Crystal	Symmetry	Case	Theory	Remark	Result	measured
Hg$_{2}$SeTe$_{3}$Zn$_{2}$	P3m1, No. 156	-	PET-MAD-S 1.6 (machine-learned potential)	-	volume 30.5 Å³ per atom	-
PbGa2UCl8	P2/m	-	r2SCAN+rVV10	-	density-of-states mass m$_{d}$* for holes 9.2 m0; valence band effective density of states N$_{v}$ at 300 K 7e+20 cm⁻³; splitting between the top valence band and the next same-spin band 0.00 eV; E$_{VBM}$ − E$_{VBM}$(opposite spin) 0.40 eV	-
CrB-type BNb	-	+1.5% biaxial strain in the (010) plane	optB86b-vdW	-	calculated VBM–CBM gap 0.00 eV	unstrained BNb (Cmcm): band gap = 0 eV (a metal, no gap)
Al$_{2}$Ga$_{2}$N$_{3}$P	P3m1, No. 156	-	HSE	without LO-TO splitting	highest optical phonon frequency at Γ 755 1/cm	-
potassium copper magnesium selenide (KCuMgSe$_{2}$)	P2/c, No. 13	-	r2SCAN+rVV10	-	volume 25.2 Å³ per atom	-
intermetallic YPt$_{2}$In	P2$_{1}$/m, No. 11	-	r²SCAN	-	interband contribution to ε$_{2}$ at 3 eV 11; interband contribution to ε$_{2}$ at 5 eV 6.6	-
intermetallic V$_{5}$W$_{4}$Ru	P4/mmm, No. 123	-	r²SCAN	-	⟨q$_{Bader}$⟩(V) 0.81 e; ⟨q$_{Bader}$⟩(W) -0.72 e; ⟨q$_{Bader}$⟩(Ru) -1.17 e	-
Al$_{2}$GeO$_{6}$Sr	C2/c, No. 15	holes in the valence band	HSE06 with spin–orbit coupling	-	Seebeck coefficient (1e+18 cm⁻³ doping, 900 K) 755 μV K⁻¹; Seebeck coefficient (1e+19 cm⁻³ doping, 900 K) 557 μV K⁻¹; Seebeck coefficient (1e+20 cm⁻³ doping, 900 K) 360 μV K⁻¹; Seebeck coefficient (1e+21 cm⁻³ doping, 900 K) 177 μV K⁻¹	-
AsGa$_{3}$S$_{3}$	Cm, No. 8	-	r2SCAN+rVV10	-	total magnetic moment per atom 0.00 μ_B/atom	-
HoRu2Si2	I4/mmm	-	r²SCAN	-	absorption cross section per particle volume (C$_{abs}$/V) for a small sphere immersed in water, 400 to 700 nm 18 μm²/μm³; absorption cross section per particle volume (C$_{abs}$/V) for a small sphere immersed in water, 700 to 1350 nm 8.3 μm²/μm³	-
yttrium antimonide (YSb$_{7}$)	Cm, No. 8	middle pair	vdW-DF3-opt1	doubtful: it includes the strain energy of another functional's geometry	energy change ΔE on forming the pair from isolated defects -0.361 eV	-
GeSi$_{2}$Sr$_{2}$	C2/m, No. 12	-	r²SCAN	-	interband contribution to ε$_{2}$ at 3 eV 13; interband contribution to ε$_{2}$ at 5 eV 6.7	-
barium germanide (BaGe$_{5}$)	Imma, No. 74	-	r²SCAN	elastically unstable	stiffness coefficient c$_{44}$ 17.4 GPa; stiffness coefficient c$_{55}$ -2.2 GPa; stiffness coefficient c$_{66}$ 35.3 GPa	-
layered LiCrO2	R-3m	-	r2SCAN+U	-	stiffness coefficient c$_{11}$ 327 GPa; stiffness coefficient c$_{12}$ 86.7 GPa; stiffness coefficient c$_{13}$ 54.9 GPa; stiffness coefficient c$_{33}$ 227 GPa; stiffness coefficient c$_{44}$ 58.6 GPa; stiffness coefficient c$_{14}$ -14.2 GPa	-
HfTi2AgN	P4/mmm	-	r²SCAN	-	spin wave (SW) bandwidth W$_{SW}$ 200 meV	-
CuGeSe$_{7}$Y$_{3}$	P6$_{3}$, No. 173	Mg$_\text{Y}$	HSE	further charges may be stable	E(0/−) - E$_{VBM}$ 0.32 eV; E$_{CBM}$ - E(0/−) 1.74 eV	-
Cs4PrAc3O8	R-3m	-	r2SCAN shifted to the HSE06 gap	-	ordinary refractive index at 589 nm 1.95; refractive index for 589 nm light polarised parallel to the c-axis 1.89	-
Heusler TiCo2Al	Fm-3m	(110) surface, 8.1 Å film	WC	-	electronic density of states near the Fermi level (within about 0.2 eV) 0.799 states/eV per atom; largest on-site spin moment 0.000 μB	-
barium strontium palladium phosphide (BaSrPd$_{3}$P$_{3}$)	Immm, No. 71	-	r²SCAN	-	mean Bader basin volume V$_{Bader}$ of Ba 23.6 Å3; mean Bader basin volume V$_{Bader}$ of Sr 17.5 Å3; mean Bader basin volume V$_{Bader}$ of Pd 19.7 Å3; mean Bader basin volume V$_{Bader}$ of P 19.8 Å3	-
yttrium bismuth oxide (Y$_{2}$BiO$_{5}$)	P2$_{1}$/c, No. 14	-	r²SCAN	has imaginary modes	minimum phonon frequency (negative if imaginary) -369 1/cm	-
cubic YH$_{2}$ (111) covered by hexagonal Sm (0001)	-	-	r2SCAN+rVV10	-	separation work 1.84 J/m2; minimum atom–atom distance between film and substrate 2.31 Å; contact potential 0.432 eV	-
aluminum tin selenide (AlSnSe$_{2}$)	I4/mcm, No. 140	holes in the valence band	r2SCAN with spin–orbit coupling	The undoped crystal's own electrons and holes change the coefficient by 10 μV/K or more up to 10²¹ per cm³ at 300 K, up to 10²¹ at 600 K and up to 10²¹ at 900 K, and the second set's often at heavier doping and lower temperature too. Those values, of which some even have their sign reversed, hang on the overlap, and on giving electrons and holes the same relaxation time. r2SCAN can close a real gap. HSE06 gives these bands no gap	Seebeck coefficient (1e+18 cm⁻³ doping, 600 K) -7 μV K⁻¹; Seebeck coefficient (1e+19 cm⁻³ doping, 600 K) -7 μV K⁻¹; Seebeck coefficient (1e+20 cm⁻³ doping, 600 K) -7 μV K⁻¹; Seebeck coefficient (1e+21 cm⁻³ doping, 600 K) -7 μV K⁻¹	-
Cu2CdSiTe2Se2	Fmm2	-	r²SCAN	-	total magnetic moment per atom 0.00 μ_B/atom	-
intermetallic CoMoCu	P4/nmm, No. 129	-	GGA-PBEsol	-	minimum optical phonon frequency ω$_{min}$ at the Γ point (imaginary modes negative) 113.5 1/cm	-
lithium palladium iridium oxide (Li$_{4}$PdIrO$_{6}$)	C2, No. 5	-	r2SCAN shifted to the HSE06 gap	-	n$_{∞}$ 2.60; high-frequency relative permittivity 6.78; real refractive index (589 nm) 2.40; static electronic birefringence 0.505; birefringence value (Δn) at λ = 589 nm 0.786; E$_{onset}$ (direct absorption, α = 1/μm) 1.52 eV	-
pseudowollastonite-type GeO$_{3}$Sr	-	mobile electrons	HSE06 with spin–orbit coupling	-	Seebeck coefficient (1e+18 cm⁻³ doping, 600 K) -479 μV K⁻¹; Seebeck coefficient (1e+19 cm⁻³ doping, 600 K) -284 μV K⁻¹; Seebeck coefficient (1e+20 cm⁻³ doping, 600 K) -114 μV K⁻¹	-
Cr2C	Pnnm	-	r²SCAN	-	plasma frequency ω$_{p}$ 1.40 eV; rms band velocity at the Fermi level 1.67 ×10⁵ m/s; resistivity–mean free path product (ρλ) 43.5 ×10⁻¹⁶ Ω m²; minimum plasma frequency 0.74 eV; ħω_p (max) 1.76 eV; ρλ product along the best axis 28.9 ×10⁻¹⁶ Ω m²	-
hafnium nickel copper silicide (HfNiCuSi$_{2}$)	I$\bar{4}$m2, No. 119	-	r²SCAN	-	zz component of the Si electric-field-gradient tensor in its principal axis system 0.78 ×10²¹ V/m²; EFG asymmetry parameter η at the Si site 0.95	-
intermetallic Sc$_{5}$AuZn$_{4}$	P4/mmm, No. 123	-	r²SCAN	-	stiffness coefficient c$_{11}$ 129 GPa; stiffness coefficient c$_{12}$ 67.5 GPa; stiffness coefficient c$_{13}$ 67.5 GPa; stiffness coefficient c$_{33}$ 127 GPa; stiffness coefficient c$_{44}$ 71.1 GPa; stiffness coefficient c$_{66}$ 72.7 GPa	-
cesium rubidium technetium oxide (Cs$_{3}$RbTc$_{2}$O$_{8}$)	C2/m, No. 12	-	r²SCAN	-	energy above the convex hull 7 meV atom⁻¹; energy of cohesion 4.57 eV per atom; density 4.30 g/cc	-
ordered Si$_{0.5}$Ge$_{0.3}$Sn$_{0.2}$	R3m, No. 160	-	GFN1-xTB (tight binding)	-	minimum optical phonon frequency ω$_{min}$ at the Γ point (imaginary modes negative) 25.12 1/cm	-
intermetallic V$_{4}$Cr$_{3}$Fe	P4/mmm, No. 123	-	r²SCAN	-	magnetic moment at the V site -1.22 μB; magnetic moment at the Fe site 1.97 μB	-